Calculated properties

We ran HSE06 on Tl3RhF7 (space group P1) and found that its calculated minimum direct energy gap is 0.85 eV. We ran HSE06 on Ti2VTe4 (space group C2/m) and found that its calculated minimum direct energy gap is 0.32 eV. We ran HSE06 on orthorhombic Ti3Sn2O10 (space group Cmm2, #35) and found that its calculated minimum direct energy gap is 3.42 eV. We ran HSE06 on monoclinic C5H11NO (space group P2_1/c, #14) and found that its calculated minimum direct energy gap is 6.85 eV and its bandgap calculated with spin–orbit coupling (SOC) is 6.82 eV. We ran HSE06 on Ag2HgI4 (space group P-42m) and found that its calculated minimum direct energy gap is 2.03 eV and its bandgap calculated with spin–orbit coupling (SOC) is 1.74 eV. In the lab, Ag2HgI4 (I-4) shows a band gap of 2.45 eV (nanostructure, diffuse reflectance). When R-manganese(IV) oxide is calculated with HSE06, the calculated minimum direct energy gap is 3.09 eV. In the lab, MnO2 (pyrolusite, P42/mnm) shows a band gap of 0.25 eV. When tetragonal TlAc2CoO6 (space group P4mm, #99) is calculated with HSE06, the calculated minimum direct energy gap is 2.55 eV and the bandgap calculated with spin–orbit coupling (SOC) is 2.51 eV. We ran HSE06 on Cs3ThU3Se8 (space group R-3m) and found that its calculated minimum direct energy gap is 0.84 eV. We ran HSE06 on SrCaMn2O6 (space group I-42m) and found that its calculated minimum direct energy gap is 2.13 eV. We ran HSE06 on monoclinic Mg2MnNb2O8 (space group C2/c, #15) and found that its calculated minimum direct energy gap is 3.85 eV. When stibnite antimony(III) sulfide is calculated with HSE06, the calculated minimum direct energy gap is 2.07 eV. In experiments on it, the smallest direct gap is 1.72 eV (single crystal, optical absorption). We ran HSE06 on triclinic C9H12LiNO3 (space group P-1, #2) and found that its calculated minimum direct energy gap is 4.80 eV and its bandgap calculated with spin–orbit coupling (SOC) is 4.77 eV. When monoclinic BaSeO3 (barium selenite) (space group P2_1/m, #11) is calculated with GW (G₀W₀@r2SCAN), the calculated minimum direct energy gap is 6.55 eV, the renormalisation factor Z at the valence-band maximum is 0.79, the Z_CBM is 0.83, the bandgap calculated with spin–orbit coupling (SOC) is 6.55 eV and the calculated smallest direct gap including spin–orbit coupling (SOC) is 6.55 eV. When rhombohedral NaCmSe2 (space group R-3m, #166) is calculated with HSE06, the calculated minimum direct energy gap is 2.62 eV and the bandgap calculated with spin–orbit coupling (SOC) is 2.40 eV. We ran HSE06 on monoclinic Bi2(SO4)3 (bismuth sulphate) (space group C2/c, #15) and found that its calculated minimum direct energy gap is 6.05 eV. When K2Zn2Be3F12 (space group P213) is calculated with HSE06, the calculated minimum direct energy gap is 8.31 eV and the bandgap calculated with spin–orbit coupling (SOC) is 8.24 eV.